We ran r2SCAN on OsAsTe in P21/c and found that its Os–As nearest-neighbor distance is 2.44 Å and its Os–Te nearest-neighbor distance is 2.67 Å.
We ran r2SCAN on ScCo2Sn intermetallic in P4/mmm and found that its a is 4.325 Å, its c lattice constant is 3.201 Å, its crystal density is 7.807 g cm⁻³, its average nearest-neighbor distance is 2.690 Å and its average distance d_avg from Co to the 8 nearest atoms is 2.690 Å.
When magnesium tin sulfide (Mg4Sn3S7) in Imm2 is calculated with HSE06 (remark: doubtful: it includes the strain energy of another functional's geometry), the E_f is -0.99 eV atom⁻¹.
We ran r2SCAN on BiAuOTe in P4/nmm (remark: has imaginary modes; without LO-TO splitting) and found that its ω_max(Γ) is 361 cm⁻¹.
When Nb2PtAl3 intermetallic in P63/mmc is calculated with r2SCAN, the interband part of Im ε(ω) at a photon energy of 3 eV is 15 and the interband part of Im ε(ω) at a photon energy of 5 eV is 8.7.
We ran r2SCAN+rVV10 on rubidium calcium antimonide (RbCaSb) in P4/nmm (temp. 600 K) and found that its cubic-to-harmonic force ratio in percent at classical thermal displacements is 29, its four-phonon share of heat-carrying phonon scattering in per cent is 24 and its off-diagonal contribution to lattice thermal conductivity in percent is 10.
We ran r2SCAN with HSE06 band edges on Cl at the O position (Cl_O) in layered lithium niobite (growth conditions most conducive to defect formation) and found that its formation energy at the VBM for charge state +1 is 2.35 eV, its formation energy at the VBM for charge state 0 is 3.87 eV, its formation energy at the VBM for charge state -1 is 5.79 eV and its formation energy at the VBM for charge state -2 is 8.20 eV.
When aluminum niobate in Pnc2 is calculated with r2SCAN, the electron density-of-states effective mass is 21 mₑ, the Nc at 300 K is 2.4e+21 cm^-3, the energy difference between the first and second conduction bands is 0.00 eV, the effective hole mass is 2.2 mₑ, the mdh* is 3.5 mₑ and the valence band effective density of states Nv at 300 K is 1.7e+20 cm^-3.
When Ba3Ge6O12N2 in P-3 (temp. 300 K) is calculated with r2SCAN, the phonon frequency below which 50% of the heat is carried is 41 cm⁻¹ and the phonon frequency below which 90% of the heat is carried is 231 cm⁻¹.
When Zn2In3MnS8 in R-3m is calculated with PBEsol+DMFT, the largest local d moment surviving at long times in the paramagnet is 3.988 μB and the maximum short-time (τ = 0) d-shell moment is 4.109 μB.
We ran r2SCAN+rVV10 on C13H12BF2N3 in P-1 and found that its hole effective mass at 4° from the a axis is 2.0 mₑ and its hole mass mh at 10 degrees from [01−1] is 24 mₑ.
We ran HSE06 on indium aluminum nitride (InAlN2) in Pna21 and found that its volume is 12.6 Å3/atom.
When molybdenum chromium phosphide (MoCrP) in P-62m is calculated with r2SCAN, the n(Mo 4d) per atom summed over filled states is 5.4, the normalized first moment of the occupied Mo 4d projected density of states about EF is -3.17 eV, the n(Cr 3d) per atom summed over filled states is 5.2, the normalized first moment of the occupied Cr 3d projected density of states about EF is -2.43 eV, the n(P 3p) per atom summed over filled states is 3.5 and the normalized first moment of the occupied P 3p projected density of states about EF is -5.61 eV.
We ran r2SCAN on Ag3Ge5P6 in I-43m and found that its E above hull is 0.0 meV atom⁻¹, its atomisation energy per atom is 3.50 eV atom⁻¹ and its crystal density is 5.21 g cm⁻³.
We ran r2SCAN+U and HSE06 on magnesium nickel oxide (MgNi4O8) in R-3m and found that its low-frequency dielectric constant is 10.1.
When scandium antimonide in P63/mmc (initially wurtzite) is calculated with SevenNet-0 (machine-learned potential), the K0 is 53 GPa. In experiments on ScSb (Fm-3m), the bulk modulus is 58 GPa (powder, synchrotron X-ray diffraction under pressure).